Calculated properties

r2SCAN shifted to the HSE06 gap predicts that KNa₂O₇Pu₂ (Cmcm, orthorhombic) has a n (E ∥ a, λ = 589 nm) of 2.74, a refractive index along the b axis at 589 nm of 2.20 and a refractive index n_c at 589 nm of 2.55. r2SCAN+rVV10 gives AuBr₅Rb₆ (C2/m, monoclinic) a cell volume per atom of 40.2 Å3/atom. DFT-r2SCAN gives HfMgO₂ (R3m, rhombohedral) a total magnetic moment per atom of 0.00 μ_B/atom. r2SCAN+rVV10 gives Ba₆Bi₂NO (Fm3̄m, cubic) a N-site V_zz of 0.00 ×10²¹ V/m². r2SCAN+rVV10 gives Te₃Y₂ (R3̄, rhombohedral) an elastic constant C15 of 0.1 GPa. As measured, AgGaO2 (Pna21) has a volume of 13.59 Å³/atom (293 K, diffraction). DFT-r2SCAN gives 2H-AgGaO2 (P63/mmc) a cell volume per atom of 12.0 Å3/atom. DFT-r2SCAN predicts that Sr2Ni2AsP (P-6m2) has an electron occupation of the 3p subshell per phosphorus atom of 4.4 and a phosphorus 3p band centre (filled states only, Fermi level at zero) of -3.01 eV. r2SCAN+rVV10 gives Fm-3m GeTe(100) on R-3m TlBiTe2(10-14) an ideal work of separation (W_sep) of 0.48 J m⁻² and a shortest film–substrate distance of 2.84 Å. r2SCAN+rVV10 predicts that C₁₆H₁₅AgClN₃ (P1̄, triclinic) has an Ag-site V_zz of -27.1 ×10²¹ V/m², a quadrupole asymmetry parameter for silver of 0.20, a Cl-site V_zz of 10.7 ×10²¹ V/m², a quadrupole asymmetry parameter for chlorine of 0.09, a Cl NQCC (absolute value) of 21.1 MHz and a Cl NQR frequency ν_NQR (highest line) of 10.6 MHz. r2SCAN+rVV10 gives K₂NpS₆U₂ (C2/m, monoclinic) an electron occupation of the 5f subshell per neptunium atom of 4.1, a neptunium 5f band centre (filled states only, Fermi level at zero) of -1.09 eV, an electron occupation of the 3p subshell per sulfur atom of 4.6 and a sulfur 3p band centre (filled states only, Fermi level at zero) of -3.53 eV. rVV10 predicts that a 2D form of CuO₄Sn₃ (Amm2, orthorhombic) (1 layer) has a cleavage energy E_cl of 0.41 J m⁻². PBEsol+DMFT at 600 K with a fixed double counting gives Sc2Mn3Fe (Cmcm) (double counting: fixed, bands: pbesol, kelvin: 600) a magnetic-ion share of the DMFT DOS at the gap edge where that share is smaller (0 if gapless or if a wide band sets the gap) of 0.00 %. DFT-r2SCAN predicts that F₄In₂Mg (C2/c, monoclinic) has a calculated E_gap of 1.51 eV. r2SCAN with spin–orbit coupling predicts that As₂Se₃ (P3̄m1, trigonal) (remark: The undoped crystal's own electrons and holes change the coefficient by 10 μV/K or more up to 10¹⁸ per cm³ at 600 K and up to 10¹⁹ at 900 K, and the second set's often at heavier doping and lower temperature too. Those values, of which some even have their sign reversed, hang on the gap, and on giving electrons and holes the same relaxation time. r2SCAN usually makes a gap too narrow. HSE06 gives these bands a gap of 0.83 eV) has a relaxation-time-normalized electrical conductivity of the undoped crystal parallel to the a axis at 600 K of 0.041 ×10¹⁸ per Ω m s, a relaxation-time-normalized electrical conductivity of the undoped crystal parallel to the a axis at 900 K of 0.58 ×10¹⁸ per Ω m s, a ratio of c-axis electrical conductivity to relaxation time at 600 K without doping of 0.016 ×10¹⁸ per Ω m s and a ratio of c-axis electrical conductivity to relaxation time at 900 K without doping of 0.22 ×10¹⁸ per Ω m s. r2SCAN+rVV10 gives C₂₀H₁₆ (P1̄, triclinic) an energy above the convex hull of 277 meV per atom, a cohesive energy E_c of 5.19 eV per atom and a density of 1.33 g/cm^3. DFT-r2SCAN gives CrNi₂Rh (P4/mmm, tetragonal) an ω_p of 5.14 eV, an RMS Fermi velocity of 3.15 ×10⁵ m/s, a product of resistivity and mean free path of 6.90 ×10⁻¹⁶ Ω m², a lowest Drude plasma frequency of 5.06 eV, a ħω_p (max) of 5.30 eV and a product of bulk resistivity and mean free path (ρ_0λ) along the optimal axis of 6.13 ×10⁻¹⁶ Ω m². DFT-r2SCAN gives AsBePSn (Cc, monoclinic) a shear modulus of 50.8 GPa, a Young's modulus E of 124 GPa, a Poisson coefficient of 0.22, a density of 4.61 g/cm^3, a bulk modulus of 73.2 GPa and an elastic anisotropy (universal index) of 0.34. DFT-r2SCAN predicts that BCoIr₂Sc (P4/mmm, tetragonal) has a Co NQCC (absolute value) of 42.7 MHz, a Co NQR frequency ν_NQR (highest line) of 9.15 MHz, a B-site V_zz of 0.48 ×10²¹ V/m², a quadrupole asymmetry parameter for boron of 0.00, a B NQCC (absolute value) of 0.473 MHz and a B NQR frequency ν_NQR (highest line) of 0.237 MHz. r2SCAN+U+rVV10 predicts that CrF₆In (C2/m, monoclinic) has a magnetic Curie temperature of 2.6 K, a magnetic transition temperature (MFA) of 4.6 K, a Curie-Weiss temperature θ_CW of 4.6 K, a spin-wave bandwidth of 1.9 meV, a spin-wave stiffness constant D of 1.8 meV Å² and a micromagnetic exchange stiffness of 0.02 pJ/m. r2SCAN+U gives Mg14ZnCrO16 (Pmmm) an energy above the convex hull of 55 meV per atom and a density of 3.93 g/cm^3. DFT-HSE06 predicts that Na3TcCl8 (C222) has a calculated spin-resolved band gap (one channel) of 3.30 eV. HSE06 with spin–orbit coupling gives electrons in BaLaAgTeS2 (Cmcm) a thermoelectric power (TEP) at room temperature with doping of 1e+18 per cubic centimetre of -496 μV/K, a thermoelectric power (TEP) at room temperature with doping of 1e+19 per cubic centimetre of -299 μV/K, a thermoelectric power (TEP) at room temperature with doping of 1e+20 per cubic centimetre of -118 μV/K and a thermoelectric power (TEP) at room temperature with doping of 1e+21 per cubic centimetre of -24 μV/K. r2SCAN+U predicts that Cs2TlMoF6 (Fm-3m) has a ΔH_f of -2.78 eV per atom. DFT-r2SCAN predicts that AsPtY (P6₃/mmc, hexagonal) has a N(E_F) of 0.23 per eV per atom.